formula, symmetry, case, method, remark, result, experiment
Eu3O3Br2, R-3m, -, DFT-PBE, -, maximum on-site magnetic moment 6.24 μB; magnetic polarization J 1.26 T; abs((N_↑ − N_↓)/(N_↑ + N_↓)) at E_F 100 %; FM stabilisation energy against the most favourable competing order 1 meV per magnetic atom, -
AlMg3BS6, Pmn2_1, -, PBE+D3(BJ), doubtful: it includes the strain energy of another functional's geometry, mixing enthalpy with respect to Pnnm Mg3B2S6 and Pnnm Mg3Al2S6 6.485 meV per atom, -
beta-Sn, -, at 8 gigapascals, DFT-PBEsol, -, relative change in volume ΔV/V_0 -10.32 %, -
Mo2Fe2MgO8Cl2, C2/m, -, r²SCAN+U, -, mean atomic volume 17 Å3/atom, -
Ge2SiC, P-4m2, -3% axial strain in the [001] direction, GFN1-xTB (tight binding), -, density of states within about 0.2 eV of the Fermi energy 0.086 states/eV per atom; strain-induced change in total energy 5.629 meV per atom; stress along the uniaxial loading direction (positive for tension) -3.291 GPa, -
Ca2AsI, R-3m, -, HSE06@PBE, -, calculated min. direct gap 2.639 eV, -
Tl4SiO4, I4_1/a, -, DFT-HSE06, -, calculated energy band gap 3.4 eV, -
Fe2SbTe, P-6m2, -, DFT-HSE06, -, maximum atom-resolved spin moment 2.525 μB, -
antifluorite Li2Se, Fm-3m, -1.6% uniaxial strain along [001], DFT-PBE, -, calculated min. direct gap 3.361 eV, -
VAcNaO4, P4/nmm, -, DFT-r2SCAN, -, E_f -2.9 eV per atom, -
NiLa3N, Pnma, -, "r²SCAN, from the Fermi surface", -, mean plasma energy ħω_p 2.11 eV, -
PbSiN2, Pna2_1, -, DFT-HSE06, -, calculated E_g (direct) 2.33 eV, -
SnHgCs2, Cmcm, -, DFT-HSE06, -, calculated E_g (direct) 0.54 eV, -
TiRaS3, Pm-3m, -, r²SCAN+rVV10, -, calculated density 5.42 g cm⁻³; E_compound − E_competing phases 61 meV per atom; atomisation energy per atom 5.07 eV per atom, -
TcRb2NCl5, I4/mmm, -, r²SCAN+rVV10, -, calculated density 3.17 g cm⁻³; E_compound − E_competing phases 21 meV per atom; atomisation energy per atom 3.75 eV per atom, -
Ga2AlN2P, I-4m2, -, DFT-PBEsol, -, E_f -0.6 eV per atom, -
GaYN2, P3m1, -, DFT-PBEsol, -, effective mass of electrons 0.14 m₀, -
WY2O6, P4_2/mnm, -, DFT-PBE, -, mean atomic volume 14 Å3/atom, WY2O6 (P212121): volume 13.01 Å³/atom (diffraction)
BiRbOSe, P4/nmm, -, DFT-HSE06, -, calculated energy band gap 1.3 eV, -
Pt2Mo, Immm, -, "a calculation of the electrons' pair interaction (RPA screening on LDA's bands, with Morel-Anderson retardation)", -, μ* (ħω_ph = 25 meV) 0.10, -
ScKBr4, C2/c, -, DFT-r2SCAN, -, calculated density 3.12 g cm⁻³; E_compound − E_competing phases 24 meV per atom; atomisation energy per atom 3.67 eV per atom, -
MgLiB, Pnma, -, DFT-r2SCAN, -, calculated density 1.57 g cm⁻³; atomisation energy per atom 3.20 eV per atom; total DOS at the Fermi energy 0.107 per eV per atom, -
CaH2P2O7, C2/c, -, DFT-r2SCAN, -, total magnetic moment per atom 0.0 μB/atom, -
AgO, P4_2/mmc, -, MACE-MPA-0 (machine-learned potential), -, lowest Γ-point phonon frequency excluding acoustic modes (imaginary reported as negative) 91.78 cm⁻¹, -
InHf2C MAX phase, -, -, DFT-PBE, -, a 3.327 Å; unit-cell parameter c 14.89 Å; calculated density 11.26 g cm⁻³; average nearest-neighbor distance 2.495 Å; shortest interatomic contact 2.275 Å, "a = 3.3, c = 14.73 Å (MAX phase), density 11.57 g/cm³ (theoretical density from lattice parameters)"
stishovite (SiO2), P4_2/mnm, at 5 gigapascals, DFT-PBEsol, -, lowest Γ-point phonon frequency excluding acoustic modes (imaginary reported as negative) 210.1 cm⁻¹; mean phonon thermal conductivity κ_ph at a temperature of 300 K 97.47 W/(m K); lattice thermal conductivity κ_⊥ (normal to c) at room temperature 77.75 W/(m K); lattice thermal conductivity in the c direction at room temperature 136.9 W/(m K); orientation-averaged phonon thermal conductivity at room temperature for isotopically pure material 99.92 W/(m K), "SiO2 (P42/mnm) at ambient pressure: thermal conductivity 80 W/(m K) (single crystal, 295 K, time-domain thermoreflectance)"
Li2CoSnS4, Pc, -, DFT-PBE, -, mean atomic volume 22 Å3/atom, "volume 21.15 Å³/atom (296 K, diffraction)"
Zn3PF3, I4mm, -, r²SCAN+rVV10, -, mean atomic volume 15 Å3/atom, -
L21 InAu2Hf, -, -, PET-OMAD-S (machine-learned potential), -, bulk elastic modulus 138 GPa, -
TaNaN2, R-3m, -, r²SCAN+rVV10, -, total magnetic moment per atom 0.0 μB/atom, -
Al8Cr4Er, I4/mmm, -, DFT-r2SCAN, -, mean atomic volume 16 Å3/atom, -
Na2LiSb, F-43m, -, r²SCAN+rVV10, -, total magnetic moment per atom 0.0 μB/atom, -